First-principles data

copper indium sulfide in Pna2_1, no. 33 by LDA (remark: doubtful: the gap is so narrow that the bands may be inverted) -> me* 0.06 m_e [lab value: CuInS2 (I-42d): electron mass 0.16 m_e]
KAu2P in I-42d, no. 122, biaxial ε∥ = +1.5%, (001) plane by MGGAC -> me* 0.22 m_e
AlBNP in C2/m by r2SCAN -> me* 0.57 m_e
Bi5SbTe4S5 in Cm by r²SCAN+D3(BJ) -> me* 0.19 m_e
Ca4PNSe in Cmcm, no. 63 by r2SCAN -> me* 0.42 m_e
CsBiCdBr6 in P312 by r²SCAN+rVV10 -> me* 1.40 m_e
Bi3AsS2Se4 in Cm, no. 8 by BEEF-vdW -> me* 0.24 m_e
CsRbSnCl4 in I4mm by r²SCAN+rVV10 -> me* 0.37 m_e
LiBaIrF6 in P312, no. 149 by r2SCAN -> me* 9.40 m_e
Ag3C3N3Te2S in Cm by r2SCAN -> me* 0.40 m_e
Ba3OsO7 in P4/mbm, no. 127 by r2SCAN -> me* 2.10 m_e
AgCuAl2S4 in I-42m, no. 121, under biaxial strain of +1.5% in the (001) plane, other dimensions fixed by PBEsol -> me* 0.20 m_e